Within HSE06 hybrid DFT, a neutral S vacancy (site 3 of 4) in CdS in R3m, No. 160 (cell size N_atoms = 32) is found to have an average outward relaxation of the first-neighbor shell around the defect of -0.218 Å and a maximum host-atom displacement of 0.670 Å. In the lab, Cu3Sn (Cmcm) shows a volume of 14.28 Å³/atom (293 K, diffraction). Within HSE06 hybrid DFT, Cu3Sn in Immm, No. 71 is found to have an atomic volume of 14 Å³ per atom. Se substituting for Te (site 4 of 4) in TiGeTe4 in Cmc21 (1 in 24) was studied in HSE06+D3(BJ), where its theoretical maximum gap around the Fermi energy equals 0.605 eV and its theoretical E_LUMO − E_HOMO equals 0.605 eV. Within DFT (PBEsol), NiPtGe4 in P2_12_12, No. 18 is found to have an atomic volume of 16 Å³ per atom. La4N2Se2S in C2/m, No. 12 was studied in HSE06+SOC, where its undoped Seebeck coefficient along the best-conducting direction at 900 K equals -837 μV K⁻¹, its thermoelectric power of the undoped crystal along its second-best conducting axis at 900 K equals 971 μV K⁻¹ and its thermoelectric power of the undoped crystal along its least conducting principal axis at 900 K equals 209 μV K⁻¹. NiPd4AlP in P4/mmm, No. 123 was studied in r2SCAN meta-GGA, where its plasma energy equals 3.02 eV, its square root of the mean-square Fermi velocity equals 6.00 ×10⁵ m/s, its ρ_0λ product equals 34.6 ×10⁻¹⁶ Ω m², its lowest free-carrier plasma energy equals 2.83 eV, its maximum plasma frequency equals 3.37 eV and its ρ_0λ along the best axis equals 28.3 ×10⁻¹⁶ Ω m². BiWSbO6 in C2, No. 5 was studied in r2SCAN meta-GGA, where its average Bader volume per Bi atom equals 19.0 Å3, its average Bader volume per W atom equals 9.1 Å3, its average Bader volume per Sb atom equals 18.4 Å3 and its average Bader volume per O atom equals 13.4 Å3. Ti-site Y adjacent to O-site N in anatase TiO2 in I4_1/amd, No. 141 was studied in HSE06 hybrid DFT (remark: N_O–Y_Ti(+4) has rearranged away from the named sites; N_O–Y_Ti(+4) may not be converged; the host may rearrange around N_O–Y_Ti(+4)), where its E_b for Fermi energy at mid-gap (positive means attraction) equals 0.36 eV. Within r2SCAN meta-GGA, WMoAl2B2 in Amm2 is found to have an incompressibility of 235 GPa. Within r2SCAN+rVV10, FeIn2Te4 in I-42m, No. 121 is found to have a hull distance of 28 meV/atom, a cohesive energy (E_coh) of 3.19 eV atom⁻¹, a mass per unit volume of 5.60 g/cm^3 and a formation enthalpy with spin-orbit coupling of -0.296 eV atom⁻¹. Within r2SCAN+rVV10, the (100) surface of Ag2CdGeTe2Se2 in C2 (ending in half a plane of Ag over Te, from the bulk band edges) is found to have a conduction band minimum below the vacuum level of 4.6 eV. Within DFT (PBEsol), SrCa2Cu9 in C2/m, No. 12 (remark: doubtful: it relaxed to a cell whose proportions differ from the given one's by over 8%) is found to have an electronic density of states near the Fermi level (within about 0.4 eV) of 0.447 states/eV per atom, a polycrystalline shear modulus in the Voigt-Reuss-Hill approximation of 27.56 GPa, a VRH Young's modulus of 74.46 GPa, an elastic stiffness c11 of 108.5 GPa, an elastic stiffness c12 of 69.33 GPa and an elastic stiffness c13 of 62.91 GPa. The XPS Ga 2p signal of wurtz-stannite AgCd2GaS4 (reference: gallium, in space group 64) was studied in r2SCAN meta-GGA, where its core-electron binding energy (CEBE) measured from the VB top equals 1116.63 eV, its XPS chemical shift equals 0.23 eV, its initial-state CLS equals -0.86 eV and its core-hole screening contribution to the binding energy shift equals 1.09 eV. Within r2SCAN+rVV10 with HSE06 band edges, Te-site N in B1 SrTe (remark: further charges may be stable) is found to have a number of unpaired electrons in the +2 charge state of 1, a number of unpaired electrons in the 0 charge state of 1 and a number of unpaired electrons in the -1 charge state of 0.00. Within r2SCAN meta-GGA, Mg2HgZnTe2S2 in Fmm2 is found to have a directional harmonic mean hole mass ⟨1/m_h*⟩⁻¹ of 0.296 m₀, a maximum zone-centre phonon frequency ω_max of the modelled cell of 335.9 1/cm and an energy relative to the composition-weighted average of Mg2HgZnS4 and Mg2HgZnTe4 in their I-42m forms of 41.18 meV/atom. Within WC, Au2Pb in Fm-3m, No. 225 is found to have an electronic density of states near the Fermi level (within about 0.2 eV) of 0.429 states/eV per atom and a mean Fermi velocity ⟨v_F⟩ of 9.047 10⁵ m/s. Within r2SCAN meta-GGA, corundum-type Mg4Ta2O9 is found to have a mass per unit volume of 6.20 g/cm^3, an energy relative to the most stable decomposition products of -24 meV/atom and a cohesive energy (E_coh) of 6.32 eV atom⁻¹. Within r2SCAN meta-GGA, Ho2Zn(SO4)2(TeO3)2 in P-1, No. 2 is found to have a per-axis rms displacement of Ho atoms from equilibrium at 298 K of 0.079 Å, a per-axis rms displacement of Zn atoms from equilibrium at 298 K of 0.089 Å, a per-axis rms displacement of Te atoms from equilibrium at 298 K of 0.081 Å, a per-axis rms displacement of S atoms from equilibrium at 298 K of 0.082 Å and a per-axis rms displacement of O atoms from equilibrium at 298 K of 0.106 Å. Zn4MnTe4Se in I-4, No. 82 was studied in r2SCAN+rVV10, where its G-modulus equals 22.1 GPa, its Young's modulus equals 58.1 GPa, its Poisson's ratio (μ) equals 0.32, its mass per unit volume equals 5.48 g/cm^3, its B equals 52.6 GPa and its elastic anisotropy (universal index) equals 0.71. Within r2SCAN meta-GGA, Mg3WPd12 in P4/mmm, No. 123 is found to have an atomic volume of 15 Å³ per atom. A (001) slab of TmTiGe in P4/nmm, No. 129 was studied in r2SCAN meta-GGA, where its E_vac − E_F equals 2.8 eV. Within HSE06 hybrid DFT, Ca2InMoO6 in C2/m is found to have a theoretical smallest valence-to-conduction band separation at the same k-point of 1.69 eV. Within HSE06 hybrid DFT, B2SeS2 in I4_1md, No. 109 is found to have an electronic dielectric constant of 5.93, a refraction index of 2.44, an optical birefringence of 0.088, a sub-bandgap reflectance of 0.175 and an electronic part of the polarisability (α_el) of 11.8 Å³ per formula unit. Within r2SCAN+U, Cu3O2 in Cmmm, No. 65 is found to have a theoretical E_g of 0.9 eV.